Computed values

| formula | functional | mean atomic volume [Å3/atom] | lab value |
|---|---|---|---|
| CTGS (CTGS) | HSE06 hybrid DFT | 12 | volume = 12.34 Å³/atom (293 K, diffraction) |